Values from experiment

formula & method & volume of the unit cell \\
\hline
CeP (Fm-3m, 8 atoms per cell, diffraction) & experiment & 205.1 Å³, or 25.63 Å³ per atom \\
KFe3(SO4)2(OH)6 (jarosite, R-3m, hexagonal axes, 78 atoms per cell, synthesized at 95 C, then heated to 200 C) & experiment & 794.5 Å³, or 10.19 Å³ per atom \\
Cs2MgH4 (Pnma, 28 atoms per cell, diffraction) & experiment & 660.6 Å³, or 23.59 Å³ per atom \\
C3H6N5Cl (P-1, Z = 2, 293 K, diffraction) & experiment & 310.8 Å³, or 10.36 Å³ per atom \\
AlTi5Sb2 (tetragonal, I4/mcm, 32 atoms per cell) & experiment & 613.2 Å³, or 19.16 Å³ per atom \\
SiO2 (α-cristobalite (cubic), Fd-3m, 24 atoms per cell, high-temperature cubic form) & experiment & 367.1 Å³, or 15.29 Å³ per atom \\
BaB12H12O6 (Cmcm, 124 atoms per cell, diffraction) & experiment & 1534 Å³, or 12.37 Å³ per atom \\
KClO4 (Pnma, 24 atoms per cell, 120 K, diffraction) & experiment & 355.2 Å³, or 14.80 Å³ per atom \\
MnS (face-centred cubic, Fm-3m, 8 atoms per cell, X-ray diffraction) & experiment & 140.6 Å³, or 17.58 Å³ per atom \\
Tb2Ge2O7 (P41212, 44 atoms per cell) & experiment & 586.1 Å³, or 13.32 Å³ per atom \\
H11C4NO10 (P-1, Z = 2, 298 K, diffraction) & experiment & 468.8 Å³, or 9.01 Å³ per atom \\
Rh2MnAl (L2_1 Heusler, Fm-3m, Z = 4) & experiment & 218.4 Å³, or 13.65 Å³ per atom \\
AgInSe2 (chalcopyrite, I-42d, 16 atoms per cell) & experiment & 434.6 Å³, or 27.16 Å³ per atom \\
Li2VGeO5 (P4/nmm, 18 atoms per cell, single crystal, 298 K, single-crystal X-ray diffraction) & experiment & 191.6 Å³, or 10.65 Å³ per atom \\
LaFe4As12 (skutterudite, Im-3, Z = 2) & experiment & 577.4 Å³, or 16.98 Å³ per atom \\
TbTl3 (Pm-3m, 4 atoms per cell, diffraction) & experiment & 102.4 Å³, or 25.61 Å³ per atom \\
C10H6F3O2 (P-1, Z = 2, 203 K, diffraction) & experiment & 440.9 Å³, or 10.50 Å³ per atom \\
NaCl (Fm-3m, Z = 4, single crystal) & experiment & 175.6 Å³, or 21.95 Å³ per atom \\
LaIn2Pd (Cmcm, Z = 4, X-ray diffraction) & experiment & 371.9 Å³, or 23.24 Å³ per atom \\
Mg2Th (C36, P63/mmc, 24 atoms per cell, phase stable at and below 700 C) & experiment & 630 Å³, or 26.25 Å³ per atom \\
NaSrFeF6 (P212121, 36 atoms per cell, diffraction) & experiment & 522.5 Å³, or 14.51 Å³ per atom \\
In2MgTe4 (β-Cu2HgI4 type, I-42m, 14 atoms per cell, X-ray diffraction) & experiment & 465.2 Å³, or 33.23 Å³ per atom \\
BaTm2Se4 (Pnma, 28 atoms per cell, 110 K, diffraction) & experiment & 776.9 Å³, or 27.75 Å³ per atom \\
Co2NbAl (L2_1, Fm-3m, Z = 4) & experiment & 209.1 Å³, or 13.07 Å³ per atom \\
Mn3Ge (tetragonal, I4/mmm, 8 atoms per cell) & experiment & 105.4 Å³, or 13.17 Å³ per atom \\
PbMo6S8 (rhombohedral, R-3, Z = 3, hexagonal axes) & experiment & 837.8 Å³, or 18.62 Å³ per atom \\
Fe3Si (BiF3 type (D03), Fm-3m, Z = 4) & experiment & 180.8 Å³, or 11.30 Å³ per atom \\
CuCl (wurtzite, P63mc, 4 atoms per cell, 298 K) & experiment & 85 Å³, or 21.25 Å³ per atom \\
NiS (β, NiAs type, P63/mmc, 4 atoms per cell, powder, quenched from 485 °C, Guinier X-ray diffraction) & experiment & 54.78 Å³, or 13.70 Å³ per atom \\
K2PdC4S4N4 (P21/c, Z = 2, 200 K, diffraction) & experiment & 598.8 Å³, or 19.96 Å³ per atom \\
BaVS3 (P63/mmc, 10 atoms per cell, diffraction) & experiment & 219.7 Å³, or 21.97 Å³ per atom \\
NaCl (Fm-3m, 8 atoms per cell, single crystal, equals 2d spacing of (200)) & experiment & 179.5 Å³, or 22.44 Å³ per atom \\